DFT results

Cs3BP2 (C2/c) was studied in HSE06, where its calculated minimum vertical gap between the valence and conduction bands equals 2.56 eV and its calculated electronic band gap Eg with SOC included equals 2.50 eV.
Within HSE06, C₁₈H₃₂O₂₂Y₂ (P-1) is found to have a calculated minimum vertical gap between the valence and conduction bands of 3.38 eV and a calculated electronic band gap Eg with SOC included of 3.38 eV.
RbNbWO₆ (rubidium niobium tungsten oxide) (Imma) was studied in HSE06, where its calculated minimum vertical gap between the valence and conduction bands equals 4.35 eV, its calculated electronic band gap Eg with SOC included equals 3.97 eV and its calculated smallest direct gap including spin–orbit coupling (SOC) equals 4.26 eV.
CsUNpO₆ (cesium uranium neptunium oxide) (Imma) was studied in r2SCAN, where its calculated minimum vertical gap between the valence and conduction bands equals 0.73 eV.
Na₃Cr₂TiTe₆ (sodium chromium titanium telluride) (C2/m) was studied in HSE06, where its calculated minimum vertical gap between the valence and conduction bands equals 0.80 eV.
Within HSE06, CaCd₂S₃ (calcium cadmium sulfide) (Imm2) is found to have a calculated minimum vertical gap between the valence and conduction bands of 2.95 eV.
CdCoPu₂O₈ (cadmium cobalt plutonium oxide) (Cmmm) was studied in HSE06, where its calculated minimum vertical gap between the valence and conduction bands equals 2.15 eV.
Within HSE06, ZrGeTe₄ (Cmc2₁) is found to have a calculated minimum vertical gap between the valence and conduction bands of 0.91 eV and a calculated electronic band gap Eg with SOC included of 0.67 eV. In the lab, it shows a band gap of 0.5 eV (photoresponse onset).
C₈H₁₂CdN₆O₄S₂ (P2₁/c) was studied in HSE06, where its calculated minimum vertical gap between the valence and conduction bands equals 4.02 eV and its calculated electronic band gap Eg with SOC included equals 4.02 eV.
Within HSE06, LiAg₄F₅ (lithium silver fluoride) (I4) is found to have a calculated minimum vertical gap between the valence and conduction bands of 1.78 eV and a calculated electronic band gap Eg with SOC included of 1.65 eV.
Within HSE06, C₈H₁₂O₃ (P-1) is found to have a calculated minimum vertical gap between the valence and conduction bands of 6.69 eV and a calculated electronic band gap Eg with SOC included of 6.69 eV.
Be₂TeSe (I-42d) was studied in HSE06+D3, where its calculated minimum vertical gap between the valence and conduction bands equals 2.82 eV, its calculated electronic band gap Eg with SOC included equals 2.60 eV, its volumetric mass density equals 4.99 g/cc and its energy above the convex hull of competing phases equals 25 meV per atom.
Within HSE06, NaAlSi₃O₈ (Pc) is found to have a calculated minimum vertical gap between the valence and conduction bands of 6.94 eV and a calculated electronic band gap Eg with SOC included of 6.94 eV.
CaAlNbO5 (Cc) was studied in PBE0, where its calculated minimum vertical gap between the valence and conduction bands equals 5.85 eV, its calculated electronic band gap Eg with SOC included equals 5.79 eV and its volumetric mass density equals 3.95 g/cc.
Within r²SCAN+U, CeHf₂MoO₈ (cerium hafnium molybdenum oxide) (Cmmm) is found to have a calculated minimum vertical gap between the valence and conduction bands of 1.25 eV and a calculated electronic band gap Eg with SOC included of 1.18 eV.
NaTl₃Np₂Te₆ (sodium thallium neptunium telluride) (C2/m) was studied in HSE06, where its calculated minimum vertical gap between the valence and conduction bands equals 1.28 eV.
Within HSE06, CsHgSbCl₆ (P312) is found to have a calculated minimum vertical gap between the valence and conduction bands of 3.69 eV, a calculated electronic band gap Eg with SOC included of 3.47 eV and a calculated smallest direct gap including spin–orbit coupling (SOC) of 3.68 eV.
Within HSE06, KLi₃Pa₄O₁₂ (potassium lithium protactinium oxide) (Im-3) is found to have a calculated minimum vertical gap between the valence and conduction bands of 5.11 eV, a calculated electronic band gap Eg with SOC included of 4.54 eV and a calculated smallest direct gap including spin–orbit coupling (SOC) of 4.61 eV.
KReF5 (C2/c) was studied in r2SCAN, where its calculated minimum vertical gap between the valence and conduction bands equals 1.81 eV and its calculated electronic band gap Eg with SOC included equals 1.44 eV.
Within r²SCAN+U, CuNiHfO₄ (copper nickel hafnium oxide) (P-1) is found to have a calculated minimum vertical gap between the valence and conduction bands of 0.99 eV.
Within HSE06, GdMnSbO₆ (P312) is found to have a calculated minimum vertical gap between the valence and conduction bands of 4.32 eV and a calculated electronic band gap Eg with SOC included of 4.17 eV.
Cd₂ZnAlSi₂As₅S (P1) was studied in r2SCAN, where its calculated minimum vertical gap between the valence and conduction bands equals 1.71 eV and its calculated electronic band gap Eg with SOC included equals 1.63 eV.
Rb2PbGeO4 (Pmmn) was studied in HSE06, where its calculated minimum vertical gap between the valence and conduction bands equals 4.48 eV, its calculated electronic band gap Eg with SOC included equals 4.19 eV and its calculated smallest direct gap including spin–orbit coupling (SOC) equals 4.25 eV.
Ga₇Ti(BF₄)₈ (P1) was studied in HSE06, where its calculated minimum vertical gap between the valence and conduction bands equals 1.47 eV.
Within HSE06, Li₂LaAlO₄ (lithium lanthanum aluminum oxide) (I-42m) is found to have a calculated minimum vertical gap between the valence and conduction bands of 6.69 eV and a calculated electronic band gap Eg with SOC included of 6.56 eV.
Cs2KGdAt6 (Fm-3m) was studied in HSE06, where its calculated minimum vertical gap between the valence and conduction bands equals 3.63 eV and its calculated electronic band gap Eg with SOC included equals 2.97 eV.
Within HSE06, RbKPdCl4 (Pmmm) is found to have a calculated minimum vertical gap between the valence and conduction bands of 3.16 eV and a calculated electronic band gap Eg with SOC included of 3.11 eV.
SrPH (R3m) was studied in HSE06, where its calculated minimum vertical gap between the valence and conduction bands equals 2.54 eV and its calculated electronic band gap Eg with SOC included equals 1.52 eV.
Within HSE06, CsRbK2I4 (P2/m) is found to have a calculated minimum vertical gap between the valence and conduction bands of 4.92 eV, a calculated electronic band gap Eg with SOC included of 4.59 eV and a calculated smallest direct gap including spin–orbit coupling (SOC) of 4.59 eV.
Within HSE06, BeZnSn₂As₄ (beryllium zinc tin arsenide) (I-4) is found to have a calculated minimum vertical gap between the valence and conduction bands of 1.15 eV, a calculated electronic band gap Eg with SOC included of 1.03 eV and a calculated smallest direct gap including spin–orbit coupling (SOC) of 1.03 eV.
V₂O₄(OH) (C2/m) was studied in r²SCAN+U, where its calculated minimum vertical gap between the valence and conduction bands equals 0.29 eV.
Within HSE06, lead zirconate titanate 50/50 (I4mm) is found to have a calculated minimum vertical gap between the valence and conduction bands of 3.87 eV, a calculated electronic band gap Eg with SOC included of 3.12 eV and a calculated smallest direct gap including spin–orbit coupling (SOC) of 3.59 eV.